Computed values

According to r2SCAN+rVV10, Mg7Sn2Sb2 (R-3m) has a volume of 26 A^3/atom. According to DFT-r2SCAN, Sn3Rh4MgSr2 (P-4m2, #115) (remark: metallic, and in good metals electrons carry most of the heat) has a K/G of 2.99, a longitudinal sound velocity of 4.30 km s⁻¹, a speed of sound (transverse waves) of 2.07 km s⁻¹, a Debye velocity of 2.33 km s⁻¹, a Debye temp. of 248 K and a minimum lattice thermal conductivity κ_min of 0.60 W/mK. According to DFT-PBEsol, MgCd4Se5 (I-4, #82) has an E_form of -0.7 eV atom⁻¹. According to r2SCAN+rVV10, the MoB2(10-14) [R-3m]/CaS(100) [Fm-3m] interface (remark: this method failed a lab check: work of separation) has a work of separation W_sep of 1.06 J/m². At the DFT-HSE06 level, neutral gallium on the indium site in GaInMgTe4 (I-4, #82) (35 atoms per supercell, pure elements as reference) shows a formation enthalpy of 0.1 eV. According to DFT-r2SCAN, SnAu4Sb2 (C2/c, #15) has a plasma frequency of 3.74 eV, a root mean square (RMS) electron velocity on the Fermi surface of 6.00 ×10⁵ m/s, a resistivity–mean free path product (ρλ) of 22.7 ×10⁻¹⁶ Ω m², an ω_p,min of 3.44 eV, a ħω_p (max) of 4.13 eV and a ρλ along the most favorable axis of 19.5 ×10⁻¹⁶ Ω m². According to DFT-r2SCAN, Sn2Ir2Ce (P4/nmm, #129) has an E_form of -0.6 eV atom⁻¹. According to r2SCAN+D4, 1T-titanium(IV) selenide has a calculated electronic band gap of 0.0 eV. As measured, it has a band gap of 0.07 eV. According to r2SCAN with spin–orbit coupling, holes in BiScSe3 (R3m) (remark: The undoped crystal's own electrons and holes change the coefficient by 10 μV/K or more up to 10¹⁸ per cm³ at 600 K and up to 10¹⁹ at 900 K, and the second set's often at heavier doping and lower temperature too. Those values hang on the gap, and on giving electrons and holes the same relaxation time. r2SCAN usually makes a gap too narrow. HSE06 gives these bands a gap of 0.65 eV) has a thermoelectric power at 900 K and a carrier density of 1e+18 cm⁻³ of 156 μV/K, a thermoelectric power at 900 K and a carrier density of 1e+19 cm⁻³ of 351 μV/K, a thermoelectric power at 900 K and a carrier density of 1e+20 cm⁻³ of 205 μV/K and a thermoelectric power at 900 K and a carrier density of 1e+21 cm⁻³ of 70 μV/K. According to r2SCAN with spin–orbit coupling, C10H18CaCl2F2N2O4 (P21, #4) has a spin-splitting energy ΔE (VB) of 0.00 meV and an energy separation of the spin-split conduction bands of 0.00 meV. At the HSE06, as a correction to r2SCAN+rVV10 level, the (11-20) surface plane of Ga4HgSb4Te (R3m, #160) shows an E_vac − E_VBM (HSE06) of 4.82 eV and an E_vac − E_C (HSE06) of 4.26 eV. According to DFT-r2SCAN, BaReO4Cl (Pmn21) has a hole mass along the a-axis of 1.3 m0 and a m_h* (∥ c) of 2.4 m0. At the DFT-r2SCAN level, YIn3 on GaN(000-1) shows a γ_int of 0.36 J/m². At the r2SCAN+U level, MnTa2O6 (P2/c) shows an E_form of -3.0 eV atom⁻¹. According to DFT (LDA), AgNi (Pmma, #51) (without spin polarization) (remark: doubtful: it includes the strain energy of another functional's geometry) has a ΔE relative to the ferromagnetic (FM) start of 2.27 meV per Ni atom. At the DFT (LDA) level, Ru3PtNiAl5 (P4mm) shows an average DOS within approximately ±0.2 eV of the Fermi level of 0.437 states/eV per atom. At the DD-RSH-CAM level, a niobium atom occupying a hafnium lattice site in ZrHf7O16 (P-1, #2) (2i position, fractional coordinates 0.33, 0.09, 0.97) shows a donor level (0/+) above E_v of 4.03 eV, a donor level (0/+) below E_c of 2.68 eV, an acceptor level (−/0) above E_v of 4.82 eV and an acceptor level (−/0) below E_c of 1.88 eV. At the DFT-PBEsol level, a thin (100)-oriented layer of CuRhSr2O6 (thickness: approx. 10 Å) shows a unit-cell parameter a of 5.236 Å, a b-axis length of 8.659 Å, a ⟨d_NN⟩ of 1.997 Å and a distance between the outermost atomic planes of 9.880 Å. At the r2SCAN+rVV10 level, AcCl3 (P63/m) shows a principal EFG component V_zz at the Ac site of -6.07 ×10²¹ V/m², an asymmetry parameter η of the Ac EFG tensor of 0.00, a principal EFG component V_zz at the Cl site of -3.38 ×10²¹ V/m², an asymmetry parameter η of the Cl EFG tensor of 0.44, a magnitude of e²qQ/h at the Cl site of 6.67 MHz and a highest Cl NQR frequency of 3.44 MHz. At the r2SCAN+D4 level, orthorhombic perovskite lanthanum gallium oxide shows an E_form of -3.0 eV atom⁻¹. According to DFT-r2SCAN, spinel ZnCr2S4 (Fd-3m) has a largest atom-resolved magnetic moment of 2.77 μB, a magnetization of 0.56 T and an E(lowest non-FM order) − E(FM) of 1 meV per magnetic atom. In the lab, ZnCr2S4 (Fd-3m) shows a saturation moment per atom of 0.8571 μB (single crystal, in a saturating field, 1.5 K, pulsed-field magnetisation). According to DFT-HSE06, HfF4 (hafnium fluoride) (C2/c, #15) has a calculated electronic band gap of 7.8 eV. According to r2SCAN+SOC, Mo3Ti (Immm, #71) has a calculated electronic band gap of 0.0 eV. At the r2SCAN+rVV10 shifted to the HSE06 gap level, BiSeAt (P3m1, #156) shows a refractive index extrapolated to infinite wavelength of 3.41, an ion-clamped dielectric constant of 11.6, a 589 nm refractive index of 4.56, a long-wavelength birefringence of 0.205, a 589 nm birefringence of 0.747 and a lowest photon energy with direct absorption coefficient α_dir ≥ 1 μm⁻¹ of 1.93 eV.